Measured properties

| composition | conventional cell volume, lab-measured |
|---|---|
| Cs2V4O9 (P42/m, 30 atoms per cell, X-ray diffraction) | 493.7 Å³, or 16.46 Å³ per atom |
| Mn2TiO4 (cubic spinel, Fd-3m, Z = 8, quenched from 1100-1200 C) | 654 Å³, or 11.68 Å³ per atom |
| NdMg (Pm-3m, Z = 1, diffraction) | 57.51 Å³, or 28.76 Å³ per atom |
| GaNi (Pm-3m, Z = 1, diffraction) | 24.19 Å³, or 12.09 Å³ per atom |